Compound	Symmetry	Case	Theory	Remark	Result	experiment
rubidium peroxide (Rb₂O₂)	Immm, No. 71	-	a thermal average over PBEsol's bands (fitted to HSE06's)	-	electron conductivity mass m*c from the HSE06 band structure 0.691 m_0	-
chalcopyrite copper indium diselenide	I-42d, No. 122	external pressure of 2 GPa	r2SCAN meta-GGA	doubtful: the gap is so narrow that the bands may be crossed or inverted	calculated energy band gap 0.11 eV	CuInSe2 (chalcopyrite, I-42d) at ambient pressure: band gap 1.04 eV (300 K)
Hg₂SiO₄	Pnma, No. 62	gap: HSE06, wavelength: 589, thickness: 500	an independent-particle absorption spectrum (r2SCAN, shifted to HSE06's gap)	-	calculated blueshift of the optical absorption onset from the electronic band gap 0.66 eV; n at 589 nm 2.04; 589 nm birefringence 0.128	Hg2SiO4 (phase not stated): refractive index 1.89 (at 589 nm, middle principal value)
C₁₆H₁₈Cu₃N₂O₁₈P₄	P-1, No. 2	-	r2SCAN+rVV10	-	V/N 9.7 A^3/atom	volume 10.15 Å³/atom (295 K, diffraction)
La-Ga compound La₄Ga₃	R-3m, No. 166	-	r2SCAN meta-GGA	-	distance between the nearest lanthanum and gallium atoms 3.13 Å	-
Li3VO4	Pmn21	-	r2SCAN meta-GGA	signs depend on the cell's orientation	r13 (ionic) 0.07 pm/V; r51 (ionic) 0.09 pm/V; r42 (ionic) 0.17 pm/V; r33 (ionic) -0.60 pm/V; r23 (ionic) 0.42 pm/V	-
La3Si2	P4/mbm	on the lattice of Pu3Si2	PET-OMat-S (machine-learned potential)	-	lowest q = 0 optical phonon frequency ν_opt (minus sign if imaginary) -74.89 cm^-1	-
lead dioxide (PbO₂)	I4/m, No. 87	-	r2SCAN meta-GGA	-	V/N 17.7 A^3/atom	PbO2 (P42/mnm): volume 13.88 Å³/atom (diffraction)
Ba-Zn-In-Al compound Ba₂Zn₄InAl₃	P-4m2, No. 115	-	r2SCAN meta-GGA	-	N(EF) 0.43 per eV per atom	-
calcium indium vanadium fluoride CaInVF₆	P312, No. 149	-2.25% uniaxial strain parallel to [0001]	DFT (PBEsol)	doubtful: the cell isn't fully relaxed; without LO-TO splitting	highest optical phonon frequency at Γ 492 cm^-1	-
GeSiO₄	Cmmm, No. 65	temperature: 300	HSE06 hybrid DFT	-	lattice thermal conductivity along the most conductive direction at 300 K from the Boltzmann transport equation with HSE06 70.44 W/(m K); Tr(κL)/3 of the isotope-pure crystal at 300 K from the phonon Boltzmann equation with HSE06 57.03 W/(m K); 4ph share of the total scattering rate of heat-carrying phonons at 300 K (HSE06 phonon BTE) 2.4 %; κ-weighted median phonon MFP (HSE06, BTE, 300 K) 67.8 nm; a-axis lattice thermal conductivity at 300 K (BTE, HSE06) 42.84 W/(m K); lattice thermal conductivity along the b axis at 300 K from the Boltzmann transport equation with HSE06 50.39 W/(m K)	-
lanthanum(III) selenide (La₂Se₃)	Pnma, No. 62	-	r2SCAN+rVV10	-	B0 65 GPa	-